Crystal	Symmetry	Case	Method	Remark	Result	experimental value
BaRh2B2	I4/mmm	-	r2SCAN	-	mass per unit volume 6.93 g/cm^3; crystal binding energy relative to isolated atoms 5.64 eV atom⁻¹; total density of states (TDOS) at EF 0.22 per eV per atom	-
LaMgSn	I4/mmm	-	phonons alone in PBEsol, at 300 K	-	300 K mean free path of conduction electrons 5.3 nm	-
moganite (silica)	-	-	r2SCAN	-	shear modulus μ 29.3 GPa; Young's modulus 64 GPa	SiO2 (amorphous, silica glass): shear modulus 31.2 GPa; SiO2 (amorphous, vitreous silica): Young's modulus 72 GPa
LiAl(CN2)2	Pbcn	-	r2SCAN	-	εs 9.9	-
Hf2NbC2N	P3m1, trigonal	-	PBEsol	-	density of states N(E) averaged over approximately EF ± 0.2 eV 0.268 states/eV per atom; modulus of rigidity (Hill average) 192.3 GPa; VRH Young's modulus 468.2 GPa; elastic stiffness coefficient c11 522.3 GPa; elastic stiffness coefficient c12 138.9 GPa; elastic stiffness coefficient c13 167.3 GPa	-
Ta2VWC2	P3m1, trigonal	-	PBEsol	-	heat of formation -0.49 eV atom⁻¹	-
GaB3As4	P-43m, cubic	-	PBEsol	-	atomic volume 15.8 Å3/atom	-
HfP2	P6/mmm	-	r2SCAN	-	density of states N(E) averaged over approximately EF ± 0.2 eV 0.566 states/eV per atom; Fermi-surface average of vF 7.941 10⁵ m/s	-
magnesium chloride fluoride (MgClF)	Pnma, orthorhombic	-	PBE	-	mass per unit volume 2.33 g/cm^3; E_compound − E_competing phases 63 meV per atom; crystal binding energy relative to isolated atoms 4.01 eV atom⁻¹	-
LiLa2VO6	P2_1/c, monoclinic	-	PBE	-	mass per unit volume 5.94 g/cm^3; E_compound − E_competing phases 79 meV per atom; crystal binding energy relative to isolated atoms 6.34 eV atom⁻¹	-
PZT 50/50 (Pb2ZrTiO6)	R3, rhombohedral	-	r²SCAN, static, by perturbation theory	-	static powder d_eff 7.88 pm/V; max. static d_eff (all polarizations parallel) 14.01 pm/V	-
Cs2CdSnF6	Fm-3m	-	HSE06	-	calculated smallest direct gap 4.67 eV	-
strontium titanate (SrTiO3)	Pm, monoclinic	Bi(Ti) center, 1 out of 6	HSE03	-	calculated largest gap near EF 1.310 eV; calculated E_LUMO − E_HOMO 0.688 eV; total magnetic moment per cell 1 Bohr magnetons; maximum local spin moment 0.150 Bohr magnetons	undoped SrTiO3 (cubic perovskite): band gap 3.3 eV (stated as direct at zone centre)
CsMo(CO3)2	R-3, rhombohedral	-	r2SCAN	-	mass per unit volume 3.90 g/cm^3; E_compound − E_competing phases 75 meV per atom; crystal binding energy relative to isolated atoms 5.53 eV atom⁻¹	-
cubic BaTiO3	Pm-3m	-	r²SCAN0	-	calculated lowest direct bandgap 4.274 eV	band gap 3.41 eV (thermal gap from high-temperature equilibrium conductivity (above 600 C), conductivity minimum vs PO2)
gallium oxychloride (GaOCl)	Pca2_1, orthorhombic	-	HSE06+D3	-	heat of formation -1.70 eV atom⁻¹	-
Cs2GaH4I	P21/m	-	r2SCAN	-	mass per unit volume 3.73 g/cm^3; crystal binding energy relative to isolated atoms 2.49 eV atom⁻¹	-
YTi2Si	Cmcm	-	r2SCAN	-	max. atomic moment 0.14 Bohr magnetons; saturation magnetization 0.05 T; absolute spin polarisation at the Fermi level 17 %; ferromagnetic stabilization energy relative to the lowest competing magnetic order 27 meV per magnetic atom	-
Li6Mg5In4Cl20	I4/mmm	-	the Bethe-Salpeter equation (on r²SCAN's bands)	-	BSE-calculated electron–hole binding energy of the lowest-lying spin-singlet exciton 0.786 eV; energy separation from S1 to the first bright excitonic state 0.000 meV; offset above S1 of the lowest singlet exciton that is not optically dark 0.000 meV; total oscillator strength density of the lowest-lying bright exciton 3.99 per nm³; lowest bright exciton oscillator strength for optimally polarised light 6.0 per nm³	-
KIr2Ge2	I4/mmm	wavelength: 633, thickness: 10	r2SCAN	-	smallest eigenvalue of the plasma frequency tensor 3.66 eV; ωp,mid/ωp,max (principal values) 0.78; optical reflectivity at a wavelength of 633 nm 41 %; −ε′/ε″ (633 nm) 0.00; CIELAB lightness 70; a* 1	-
cesium hexafluorotitanate (Cs2TiF6)	P-3m1, trigonal	-	r²SCAN, of the electrons alone, at long wavelengths	-	n 1.535; n_max − n_min 0.029	-
SrAuP	P6_3/mmc, hexagonal	-	r2SCAN	-	atomic volume 23.2 Å3/atom	-
NpRh2Si2	I4/mmm, tetragonal	-	r2SCAN	-	net magnetic moment μ 0.00 μ_B/atom	-
CsKTeS2	Cmc2_1, orthorhombic	-	r²SCAN+rVV10	-	net magnetic moment μ 0.00 μ_B/atom	-
P	Cmce	+2.4% biaxial strain in the (010) plane	optB86b-vdW	without LO-TO splitting	highest phonon wavenumber at q = 0 (without LO–TO splitting) 436 cm^-1	unstrained P (orthorhombic A17 black phosphorus, Cmce): highest zone-centre phonon 467 cm⁻¹ (Raman)
Li2NiH6	Fm-3m, cubic	-	r2SCAN	-	mass per unit volume 2.02 g/cm^3; crystal binding energy relative to isolated atoms 2.68 eV atom⁻¹	-
LuY2Mg3Cu3	Amm2, orthorhombic	-	r2SCAN	-	net magnetic moment μ 0.00 μ_B/atom	-
α-Zr	P63/mmc	at 2 GPa	optB86b-vdW	-	frequency of the lowest Γ-point optical mode (negative values denote imaginary frequencies) 68.95 cm^-1	-
NaGeCl3	R3c, rhombohedral	-	HSE06	-	calculated smallest direct gap 4.40 eV	-
TeO2	P41212	-	G0W0 with spin-orbit coupling	-	calculated Eg 5.16 eV	optical gap 3.69 eV (from a Tauc plot for an indirect gap, at room temperature, by diffuse reflectance, on a powder)
bcc potassium	-	-1.6% isotropic strain within the (110) plane	r2SCAN	-	total EPC strength λ 0.094; 300 K electron mean free path 72.78 nm	unstrained K (Im-3m): electron–phonon coupling constant 0.11 (point-contact (transport-like) lambda, free-electron model, point-contact spectroscopy)
W2Ta	I4/mmm	-	PBEsol	-	atomic volume 16.2 Å3/atom	-